DFT results

formula; symmetry; case; theory; average volume per atom [Å³ per atom]; experimental value
CsFe2P2; I4/mmm; -; r2SCAN+rVV10; 21.5; -
Sr2GaSn; Pmc21; -; DFT-r2SCAN; 33.0; -
Bi2NiTiO6; P21/c; -; r2SCAN+U; 12.0; -
VNiSb2; P-3m1; -; r2SCAN+rVV10; 18.9; -
Na5PrW4O16; P2/m; -; DFT-r2SCAN; 14.3; -
RbIn2Ga2P2; Immm; -; DFT-r2SCAN; 27.4; -
Cs2AgBiBr6 double perovskite; -; at 1.5 GPa; DFT-r2SCAN; 34.6; -
HfTi3N4; P4/mmm; -; DFT-PBE; 10.2; -
YTiSn; P4/nmm; -; DFT (LDA); 22.5; -
zinc-blende BeSe; F-43m; -; DFT-PBE; 17.4; -
CaHo3Ni4B16; Pm; -; DFT-r2SCAN; 9.5; -
Sc2GaN3; I4/mmm; -; DFT (LDA); 10.4; -
Ca5Sb2O2; Pbam; -; DFT-r2SCAN; 23.3; -
fcc Ca; -; -; DFT-PBE; 40.8; volume 43.63 Å³/atom (299 K, diffraction)
Mn5Ni2Zn2Ga; C2/m; -; DFT-r2SCAN; 13.5; -
Na2RuONCl5; Pmn21; -; r2SCANh; 22.4; -